Reported measurements

## LuPtBi (half-Heusler (MgAgAs type), F-43m, Z = 4, single crystal, X-ray diffraction)
Experimental results
volume of the conventional unit cell: 284.9 Å³, or 23.74 Å³ per atom

## NpH2 (fluorite, Fm-3m, 12 atoms per cell)
Experimental results
volume of the conventional unit cell: 152.5 Å³, or 12.71 Å³ per atom

## LaH2 (fcc, Fm-3m, Z = 4, approximate value, X-ray diffraction)
Experimental results
volume of the conventional unit cell: 181.3 Å³, or 15.11 Å³ per atom

## BeS (zincblende, F-43m, 8 atoms per cell, 298 K)
Experimental results
volume of the conventional unit cell: 114.1 Å³, or 14.26 Å³ per atom

## Pr5C2Cl9 (P-1, Z = 2, diffraction)
Experimental results
volume of the conventional unit cell: 755.4 Å³, or 23.61 Å³ per atom

## LaMn2Si2 (I4/mmm, Z = 2, 295 K, powder X-ray diffraction)
Experimental results
volume of the conventional unit cell: 179.8 Å³, or 17.98 Å³ per atom

## HgTe (zincblende (B3), F-43m, 8 atoms per cell)
Experimental results
volume of the conventional unit cell: 262.1 Å³, or 32.77 Å³ per atom

## LaCO3F (bastnäsite, P-62c, 36 atoms per cell, 298 K, powder X-ray diffraction)
Experimental results
volume of the conventional unit cell: 439.8 Å³, or 12.22 Å³ per atom

## CdS (zincblende, F-43m, 8 atoms per cell, synthetic)
Experimental results
volume of the conventional unit cell: 197.1 Å³, or 24.64 Å³ per atom

## LiNbO3 (ferroelectric R3c, R3c, hexagonal axes, 30 atoms per cell, hexagonal setting, XRD)
Experimental results
volume of the conventional unit cell: 317.1 Å³, or 10.57 Å³ per atom

## RuS2 (Pa-3, Z = 4)
Experimental results
volume of the conventional unit cell: 176.5 Å³, or 14.71 Å³ per atom

## GdTa7O19 (P-6c2, Z = 2, single crystal, 100 K, single-crystal XRD)
Experimental results
volume of the conventional unit cell: 664.6 Å³, or 12.31 Å³ per atom

## NaNiO2 (rhombohedral high-temperature form, CsCl2I type, R-3m, hexagonal axes, 12 atoms per cell, high-temperature form, stable above about 220 C, X-ray diffraction)
Experimental results
volume of the conventional unit cell: 119.7 Å³, or 9.97 Å³ per atom

## CePt4Ge12 (filled skutterudite, Im-3, 34 atoms per cell)
Experimental results
volume of the conventional unit cell: 639.5 Å³, or 18.81 Å³ per atom

## Zr6RuTe2 (P-62m, Z = 1, polycrystal, 295 K, synchrotron powder XRD)
Experimental results
volume of the conventional unit cell: 191.8 Å³, or 21.31 Å³ per atom

## ZnS (wurtzite 10H, P63mc, Z = 10)
Experimental results
volume of the conventional unit cell: 395.1 Å³, or 19.76 Å³ per atom